crystal	symmetry	case	expt.	functional	calculated bandgap energy [eV]
ZnCuSrF7	#131	-	-	r2SCAN	0.94
BiNiSe	-	slab cut parallel to the (001) plane, about 9 Å thick, with antimony in place of the outermost bismuth	-	LDA	0.00
Zn3Mg4O7	#160	-3% (11-20) biaxial strain	-	r2SCAN	3.24
CaCl2-type platinum dioxide	-	-	PtO2 (P-3m1): band gap = 1.3 eV (film, optical)	HSE06	2.04
Ir4Ca2GeSi3	#115	-	-	r2SCAN	0.00
Ca2Sr2As2Se	#139	at a pressure of 1 GPa	-	EV93	0.91
CeRuAsH	P4/nmm	-	-	HSE06	0.00
Mo4S6TeSe	Pm	-	-	HSE06+D3(BJ)	0.87
V2TiC2	#71	-	-	PBEsol+DMFT	0.00
WO3N2H4	P3221	-	-	HSE06	4.65
AgZn5	P-62m	-	-	HSE12s	0.00
Cd3MgSeTeS2	#38	-	-	PBEsol	0.69